First-principles data

* α-cristobalite GeO2 (P41212): r2SCAN meta-GGA frequency of the lowest Γ-point optical mode (negative values denote imaginary frequencies) 71.57 cm^-1, κL perpendicular to c at room temperature 5.860 W/mK; vs experimental value: GeO2 (P42/mnm): thermal conductivity = 52.9 W/(m K) (film, 1100 nm, along c, 300 K, time-domain thermoreflectance)
* monoclinic PtAu3 (C2/m, monoclinic), biaxially strained by +2.4% in the (001) plane, cell otherwise fixed: r2SCAN meta-GGA frequency of the lowest Γ-point optical mode (negative values denote imaginary frequencies) 48.36 cm^-1
* triclinic FeN4 (P-1, triclinic), -3% equibiaxial strain in (001): DFT (PBEsol) frequency of the lowest Γ-point optical mode (negative values denote imaginary frequencies) 346.8 cm^-1
* rhombohedral Zn3GaAlS6 (R3m, rhombohedral): DFT (PBEsol) frequency of the lowest Γ-point optical mode (negative values denote imaginary frequencies) 40.18 cm^-1
* triclinic Zn3CdIn2P2N8 (P1, triclinic): PET-MAD-S 1.6 (machine-learned potential) frequency of the lowest Γ-point optical mode (negative values denote imaginary frequencies) 96.16 cm^-1
* Ba4Zr3PbO12 (Im-3m), -0.8% uniaxial strain along [111]: SevenNet-l3i5 (machine-learned potential) frequency of the lowest Γ-point optical mode (negative values denote imaginary frequencies) 17.30 cm^-1
* Cd7S2Se2Te3 (R3m), on the lattice of Hg7S2Se2Te3: DFT (PBEsol) frequency of the lowest Γ-point optical mode (negative values denote imaginary frequencies) 17.38 cm^-1
* Ni3Sn-type MoRh3: HSE06 hybrid DFT frequency of the lowest Γ-point optical mode (negative values denote imaginary frequencies) 112.6 cm^-1
* MgLaNO (P4/mmm): MACE-MPA-0 (machine-learned potential) frequency of the lowest Γ-point optical mode (negative values denote imaginary frequencies) -253.3 cm^-1
* rhombohedral ordered Hg0.5Cd0.5Se (R3m, rhombohedral): MACE-MPA-0 (machine-learned potential) frequency of the lowest Γ-point optical mode (negative values denote imaginary frequencies) 20.49 cm^-1
* tetragonal RbI2 (I4/mmm, tetragonal): PET-OMAD-S (machine-learned potential) frequency of the lowest Γ-point optical mode (negative values denote imaginary frequencies) 15.02 cm^-1
* Ag2SiS3 (P21/c): DFT (PBEsol) frequency of the lowest Γ-point optical mode (negative values denote imaginary frequencies) 28.09 cm^-1, average ε∞ 7.049, isotropically averaged refractive index n(λ → ∞) 2.655
* orthorhombic ordered MoSn1.5Si0.5 (Fmm2, orthorhombic): PET-OMat-S (machine-learned potential) frequency of the lowest Γ-point optical mode (negative values denote imaginary frequencies) 107.2 cm^-1
* tetragonal SrNbNO2 (I4cm, tetragonal), [110] axis strained uniaxially by -1%: SevenNet-l3i5+D3(BJ) (machine-learned potential) frequency of the lowest Γ-point optical mode (negative values denote imaginary frequencies) 103.9 cm^-1
* trigonal BaCdO2 (P3121, trigonal): PBEsol0+SOC frequency of the lowest Γ-point optical mode (negative values denote imaginary frequencies) 25.01 cm^-1
* rhombohedral MgHfF6 (R-3, rhombohedral): DFT (PBEsol) frequency of the lowest Γ-point optical mode (negative values denote imaginary frequencies) 25.11 cm^-1, average ε∞ 2.009, isotropically averaged refractive index n(λ → ∞) 1.417, extraordinary minus ordinary refractive index 0.000
* rhombohedral ordered In0.5Al0.5P (R3m, rhombohedral): r2SCAN meta-GGA frequency of the lowest Γ-point optical mode (negative values denote imaginary frequencies) 49.19 cm^-1
* rhombohedral Y4Te3 (R-3m, rhombohedral): PET-OMAD-S (machine-learned potential) frequency of the lowest Γ-point optical mode (negative values denote imaginary frequencies) 55.90 cm^-1
* tetragonal NaLiZnTe2 (I-4m2, tetragonal): PET-OMAD-S (machine-learned potential) frequency of the lowest Γ-point optical mode (negative values denote imaginary frequencies) 47.37 cm^-1
* orthorhombic ordered HfSe0.5S0.5 (Imma, orthorhombic): r2SCAN meta-GGA frequency of the lowest Γ-point optical mode (negative values denote imaginary frequencies) -61.77 cm^-1
* A15 Ti3Pt, +2% equibiaxial strain in (111): r2SCAN meta-GGA frequency of the lowest Γ-point optical mode (negative values denote imaginary frequencies) 110.7 cm^-1
* trigonal In2AlAs2Sb (P3m1, trigonal), same cell size and shape as In2AlP2Sb: r2SCAN meta-GGA frequency of the lowest Γ-point optical mode (negative values denote imaginary frequencies) 31.62 cm^-1
* tetragonal Mg2Sc2Cu (I4/mmm, tetragonal): r2SCAN meta-GGA frequency of the lowest Γ-point optical mode (negative values denote imaginary frequencies) 120.6 cm^-1
* tetragonal ordered Zn0.5Cd0.5O (P4/mmm, tetragonal): DFT (PBEsol) frequency of the lowest Γ-point optical mode (negative values denote imaginary frequencies) -96.79 cm^-1